DFT results

CuIr2 [P-3m1, No. 164] by DFT-r2SCAN -> ρλ perpendicular to the c-axis 5.939 10⁻¹⁶ Ω m², c-axis resistivity–mean free path product 6.308 10⁻¹⁶ Ω m²
cesium ferrate(VI) [Pnma, No. 62] by r²SCAN+U -> Fe local moment 1.43 Bohr magnetons
C15H19NO [P-1, No. 2] by r²SCAN+rVV10 -> 11 component of the elastic stiffness tensor in Voigt notation 16.6 GPa, 12 component of the elastic stiffness tensor in Voigt notation 4.0 GPa, 13 component of the elastic stiffness tensor in Voigt notation 6.3 GPa, 22 component of the elastic stiffness tensor in Voigt notation 24.5 GPa, 23 component of the elastic stiffness tensor in Voigt notation 10.5 GPa, 33 component of the elastic stiffness tensor in Voigt notation 21.6 GPa
KPrSiSe4 [P21] by r²SCAN+rVV10 and r²SCAN -> strongest infrared line wavenumber 455 cm-1, intensity of the strongest IR band 340 km/mol, total infrared intensity 1423 km/mol, wavenumber of the highest-lying longitudinal polar phonon 474 cm-1
Ag3TeSe [R-3m, No. 166] by r²SCAN+rVV10 -> imaginary part of the interband dielectric function at 0.5 eV 31, imaginary part of the interband dielectric function at 0.75 eV 31, imaginary part of the interband dielectric function at 1 eV 20, imaginary part of the interband dielectric function at 1.25 eV 6.0, imaginary part of the interband dielectric function at 1.5 eV 3.2, imaginary part of the interband dielectric function at 2 eV 3.4
BaPdCu5P2 [P4/mmm, No. 123] by DFT-r2SCAN -> 11 component of the elastic stiffness tensor in Voigt notation 155 GPa, 12 component of the elastic stiffness tensor in Voigt notation 26.1 GPa, 13 component of the elastic stiffness tensor in Voigt notation 59.7 GPa, 33 component of the elastic stiffness tensor in Voigt notation 114 GPa, 44 component of the elastic stiffness tensor in Voigt notation 37.5 GPa, 66 component of the elastic stiffness tensor in Voigt notation 4.9 GPa
Mn2Pd12BiSb [I4/mmm, No. 139], spins ferromagnetic by WC -> theoretical band gap E_g 0.00 eV
Sc2HfTe4 [Cmmm, No. 65], +2% biaxial strain in the (001) plane, other dimensions held by r²SCAN+SOC -> average DOS within approximately ±0.2 eV of the Fermi level 0.638 states/eV per atom
Sc6Ni2Pd [Immm, No. 71] by DFT-r2SCAN -> unscreened free-carrier plasma energy ħω_p 1.96 eV, lowest of the three principal unscreened plasma energies 1.61 eV, lowest-energy plasmon 12.93 eV, plasmonic quality factor −ε_1/ε_2 at 633 nm 0.07, solar absorptance at zero transmittance 43 %, VLT (10 nm film) 27 %
rutile germanium oxide, +3.6% shear strain between [001] and [100] by DSH -> theoretical band gap E_g 5.12 eV [expt.: unstrained GeO2 (rutile, P42/mnm): band gap = 4.68 eV (10 K, optical absorption)]
P-4m2 AlInP2(112) [zincblende (110)] on P-4m2 Si3Ge(112) [diamond structure (110)] by r²SCAN+rVV10 with dielectric-dependent hybrid r²SCAN band edges (remark: not checked against measurements) -> barrier height for holes going from AlInP2 to Si3Ge -0.88 eV, barrier height for electrons going from Si3Ge to AlInP2 0.69 eV
GaSi2Ge [R3m, No. 160] by rev-vdW-DF2 -> formation energy 0.33 eV per atom
BaCuScTe2Se [Cmcm, No. 63], H_i, in the growth that favours it most by r²SCAN+rVV10 with HSE06 band edges (remark: further charges may be stable) -> E_form at the VBM (q = +1) 1.43 eV, E_form at the VBM (q = 0) 2.12 eV, E_form at the VBM (q = -1) 2.71 eV
orthorhombic scandium tungstate by r²SCAN shifted to the HSE06 gap -> zero-frequency electronic refractive index 1.78, clamped-ion dielectric permittivity ε(∞) 3.17, refractive index at a wavelength of 589 nm 1.81, long-wavelength birefringence 0.009, optical anisotropy Δn (589 nm) 0.010, ν_d 34
La2YCu2Al7 [R-3m, No. 166] by DFT-r2SCAN -> unscreened free-carrier plasma energy ħω_p 3.58 eV, lowest of the three principal unscreened plasma energies 3.15 eV, lowest-energy plasmon 13.61 eV, plasmonic quality factor −ε_1/ε_2 at 633 nm 0.06, solar absorptance at zero transmittance 37 %, VLT (10 nm film) 14 %
MgIn3Sb3Te [R3m, No. 160] by r²SCAN+rVV10 -> V/N 34.6 Å3/atom